Measured properties

composition & method & cell volume V [Å³] \\
\hline
MnSi6Pb8O21 (R-3c, hexagonal axes, Z = 6, diffraction) & experiment & 3206 \\